Simulation summary

formula, symmetry, system, theory, remark, result, lab value
W8TaZr, P-1, -, PET-MAD-S 1.6 (machine-learned potential), -, mean atomic volume 16.6 Å3/atom, -
Fe7P6O24, P-1, -, r²SCAN+U, -, mean atomic volume 11.2 Å3/atom, volume = 11.43 Å³/atom (diffraction)
BeCu2SiTe4, I-42m, Si on the Be site (SiBe), r²SCAN+rVV10 with HSE06 band edges, -, unpaired-spin count for q = +2 0.00; unpaired-spin count for q = +1 1; unpaired-spin count for q = 0 0.00, -
Mn13Fe2, P-1, -, r2SCAN meta-GGA, -, Mn 3d electron count per atom (filled states) 5.6; occupied Mn 3d band centre relative to EF -3.36 eV; Fe 3d electron count per atom (filled states) 6.8; occupied Fe 3d band centre relative to EF -2.47 eV, -
ordered SrSe0.5Te0.5, R3m, -, HSE06 hybrid DFT, -, calculated Eg 2.60 eV, -
Ta2WC3, I4/mmm, "(001) surface, 13.2 Å film", HSE06 hybrid DFT, -, calculated Eg 0.00 eV, -
Ga2FeV3, Cmmm, -, r2SCAN meta-GGA, -, principal component of the electric field gradient at the iron site -7.14 ×10²¹ V/m²; asymmetry parameter of the electric field gradient at Fe 0.28, -
MnCoO4, Pmc2_1, -, r²SCAN+U+rVV10 and HSE06, -, maximum longitudinal piezoelectric stress coefficient 0.07 C/m²; largest longitudinal piezoelectric charge coefficient 2.6 pC/N; maximum piezoelectric strain constant in shear 7.1 pC/N; magnitude of the hydrostatic piezoelectric strain constant 0.4 pC/N; largest longitudinal piezoelectric voltage constant 24.7 mV m/N; largest squared thickness coupling factor 0.0 %, -
Li2CeP2(0001) (P-3m1)/SnSb2Te4(0001) (R-3m) junction, -, -, r²SCAN+rVV10, -, separation work 0.411 J/m^2; minimum interfacial distance 3.26 Å; interfacial dipole shift -0.827 eV, -
low-temperature orthorhombic NaCN, Pmmn, -, vdW-DF-cx, -, mean atomic volume 16.0 Å3/atom, -
ordered In0.6Ga0.4Sb, C2, -, r²SCAN+rVV10, -, density 5.67 g cm⁻³; energy above the convex hull of competing phases 6 meV per atom; cohesive energy of the solid 3.00 eV per atom, -
Al7BN8, Cm, N interstitial (N_i), HSE06 hybrid DFT, -, triple donor level (+3/+2) above Ev 0.59 eV; triple donor level (+3/+2) below Ec 4.46 eV; acceptor level (0/-1) above Ev 2.55 eV; acceptor level (0/-1) below Ec 2.51 eV; transition level (-1/-3) above Ev 3.53 eV; transition level (-1/-3) below Ec 1.53 eV, -
C13H14BrNO3S, P-1, -, r²SCAN + spin-orbit coupling, -, energy separation of the spin-split valence bands 0.00 meV; valence-band spin-splitting constant 0.00 eV Å; spin splitting ΔCB 0.00 meV; CB spin-splitting coefficient α 0.00 eV Å, -
GaTe, R3m, temperature: 600 K, r²SCAN+rVV10, -, heat-carrier mean free path (median) 46 nm; κ-weighted median phonon speed 1.8 km/s; median heat-carrier lifetime 22 ps, -
PdHfF6, Fm-3m, -, r2SCAN meta-GGA, -, mean atomic volume 18.0 Å3/atom, -
Cu3PS4, P-43m, -, PET-OMAD-S (machine-learned potential), -, VRH shear modulus G 33.53 GPa; aggregate Young's modulus Y (VRH) 89.89 GPa; stiffness matrix element C11 121.2 GPa; stiffness matrix element C12 80.39 GPa; stiffness matrix element C44 46.74 GPa; isotropic Poisson ratio (VRH) 0.341, -
Rh3TiSc2, Cmmm, -, r2SCAN meta-GGA, -, ΔEf -0.96 eV per atom, -
DyCsSb2Te5, Pnma, -, r²SCAN+rVV10, -, mean atomic volume 37.3 Å3/atom, -
ordered Mg0.75Cd0.125Zn0.125O, P4/mmm, "H interstitial (H_i), under the most favorable growth conditions for the defect", r²SCAN with HSE06 band edges, -, "formation energy (charge +1, Fermi level at VBM) 0.62 eV; formation energy (charge -1, Fermi level at VBM) 5.91 eV", -
AlGa2Sr2, C2/m, -, r2SCAN meta-GGA, "metallic, and in good metals electrons carry most of the heat", B/G ratio 1.51; longitudinal speed of sound 4.19 km/s; sound velocity vT (shear mode) 2.48 km/s; average sound velocity 2.75 km/s; θD 273 K; lower limit of lattice thermal conductivity 0.57 W/m·K, -
Al3AgAs2Se2, P-4m2, As on the Se site (AsSe), r²SCAN with HSE06 band edges, further charges may be stable, acceptor level (0/-1) above Ev 1.15 eV; acceptor level (0/-1) below Ec 0.92 eV, -
In5Bi3S12, C2/m, "S on the In site (SIn), Wyckoff position 2a (0, 0, 0)", r²SCAN with HSE06 band edges, -, donor level (+1/0) above Ev 0.75 eV; donor level (+1/0) below Ec 1.34 eV; acceptor level (0/-1) above Ev 0.79 eV; acceptor level (0/-1) below Ec 1.31 eV, -
P213 ZrOS(110) on Pca21 Bi2MoO6(100), -, -, r²SCAN+rVV10, -, separation work 1.36 J/m^2; minimum interfacial distance 2.05 Å; interfacial dipole shift 0.63 eV, -
Cu2Te2O5Cl2(1 0 0) slab, P-4, "top layer half a layer of O, then Cl, from the bulk band edges", HSE06 hybrid DFT, -, conduction band minimum below the vacuum level 4.75 eV, -